Simulation summary

- MgSe(100)/YScO3(001): r2SCAN+rVV10 with HSE06 band edges band offset VBM(film) − VBM(substrate) 1.40 eV, band offset CBM(film) − CBM(substrate) -2.37 eV
- Ni5SiTe2 [No. 139]: r2SCAN+rVV10 exfoliation energy normalised by in-plane area 29.6 meV Å⁻², exfoliation energy 48 meV/atom, N(E_F) of the monolayer 0.52 per eV per atom, work function of the layer 4.21 eV, geometric thickness of one layer (without vdW radii) 6.70 Å
- aluminum hafnium titanium oxide glass (Al0.65Hf0.19Ti0.16O1.675): r2SCAN+rVV10 (remark: a learned potential made the glass) Cahill–Pohl κ_min at room temperature 1.2 W/(m K), Cahill-Pohl minimum thermal conductivity at high temperature 1.5 W/(m K), longitudinal sound speed c_L 6.51 km s⁻¹, transverse elastic wave velocity 3.45 km s⁻¹
- Cu2ScO4 [C2/c]: DFT-r2SCAN 11 component of the elastic stiffness tensor in Voigt notation 279 GPa, 12 component of the elastic stiffness tensor in Voigt notation 121 GPa, 13 component of the elastic stiffness tensor in Voigt notation 148 GPa, 22 component of the elastic stiffness tensor in Voigt notation 371 GPa, 23 component of the elastic stiffness tensor in Voigt notation 118 GPa, 33 component of the elastic stiffness tensor in Voigt notation 265 GPa
- In2Al2PNSb2 [No. 25], 1 + 1 superlattice: DFT-PBEsol volume 24 Å³ per atom
- cubic NbN(100) covered by cubic LaAlO3(110): r2SCAN+rVV10 (remark: this method missed its lab check) film-normal component of the film material's bulk static dielectric tensor 29.5, bulk electronic dielectric constant of the film material normal to the interface 4.48
- In2Ga3P4As [No. 8]: DFT-HSE06 volume 23 Å³ per atom
- ScFe3B4 [Cmcm]: DFT-r2SCAN maximum sphere-projected spin moment 1.34 μ_B, average spin splitting in the highest 1 eV of occupied states 0.035 eV, average spin splitting in the lowest 1 eV of unoccupied states 0.037 eV, maximum current spin polarization 13 %, ΔE (lowest non-altermagnetic order minus lowest altermagnetic order) 0.0 meV per magnetic atom
- Pd2InTe [No. 187]: BLYP minimum optical phonon frequency ω_min at the Γ point (imaginary modes negative) 83.45 1/cm
- Ca2FePdN [No. 123]: DFT-r2SCAN V_zz at the Ca nucleus -5.03 ×10²¹ V/m², η of the EFG at Ca 0.05, unsigned quadrupole coupling constant (QCC) of Ca 4.96 MHz, highest Ca NQR frequency 1.06 MHz, V_zz at the Fe nucleus -12.4 ×10²¹ V/m², η of the EFG at Fe 0.00
- Zr3Ir2CuZnAl2 [No. 38]: DFT-r2SCAN volume 17 Å³ per atom
- Ti2FeAl [P4/mmm]: DFT-r2SCAN occupation n_3d per Ti atom 3.0, E_F-referenced center of mass of the occupied Ti 3d partial DOS -2.02 eV, occupation n_3d per Fe atom 6.8, E_F-referenced center of mass of the occupied Fe 3d partial DOS -2.27 eV, occupation n_3p per Al atom 2.6, E_F-referenced center of mass of the occupied Al 3p partial DOS -3.03 eV
- hafnium aluminum silicon oxide glass (Hf0.65Al0.22Si0.13O1.89): r2SCAN+rVV10 (remark: a learned potential made the glass) mass density 7.365 g/cc, Young's modulus (Y) 137.454 GPa, average number of nearest neighbors per cation 5.609, mean bond length 2.002 Å, formation energy relative to the pure elements -3.502 eV atom⁻¹
- YPd5Ag2 [No. 139]: DFT-r2SCAN shear elastic modulus 46.0 GPa, Young's modulus (Y) 124 GPa, Poisson's ratio ν 0.35, ρ 10.4 g/cc, K 136 GPa, Ranganathan–Ostoja-Starzewski anisotropy index 1.4
- CdCu2GeTeSe3 [No. 8]: DFT-HSE06 calculated E_g 0.8 eV
- Ti3ZnAl2 [P4/mmm]: DFT-r2SCAN D(E_F) 0.49 per eV per atom
- PdSnSe3 [No. 12], at 300 K: r2SCAN+rVV10 50% quantile of the κ_L-weighted phonon frequency distribution 51 1/cm, 90% quantile of the κ_L-weighted phonon frequency distribution 99 1/cm
- Pt3Cu6Au [P21/m]: DFT-r2SCAN mean Bader atomic volume of platinum 17.1 Å³, mean Bader atomic volume of copper 10.7 Å³, mean Bader atomic volume of gold 17.9 Å³
- honeycomb lithium iridate: AM05, Reuss's bound, as under hydrostatic pressure compression modulus 119 GPa; vs lab value: bulk modulus 106 GPa (single crystal, synchrotron single-crystal XRD to 3.8 GPa)
- orthorhombic bismuth tantalate, point defect F_O, site 8e at 0.14 0.7 0.01, in the growth that favours it most: r2SCAN with HSE06 band edges (remark: further charges may be stable) formation energy at the VBM for charge state +1 -2.84 eV
- Sr2Ni(SeO3)2Cl2 [No. 14]: r2SCAN+U 1D u_rms(Sr) at 298 K 0.107 Å, 1D u_rms(Ni) at 298 K 0.089 Å, 1D u_rms(Se) at 298 K 0.089 Å, 1D u_rms(Cl) at 298 K 0.121 Å, 1D u_rms(O) at 298 K 0.112 Å
- KCmMo2O8 [No. 82]: DFT-r2SCAN energy offset ΔE to the next same-spin valence band 0.03 eV
- AgCuIn2S4 [No. 82]: DFT-HSE06 calculated E_g 1.2 eV
- K2Li2PaTe4 [C2/m]: r2SCAN+rVV10 density-of-states mass of conduction electrons 10 m_0, effective DOS N_c (T = 300 K) 8.2e+20 per cm³, energy of the next same-spin conduction band above the lowest conduction band 0.08 eV, hole DOS mass m_dh 23 m_0, valence band effective density of states N_v at room temperature 2.7e+21 per cm³, energy offset ΔE to the next same-spin valence band 0.96 eV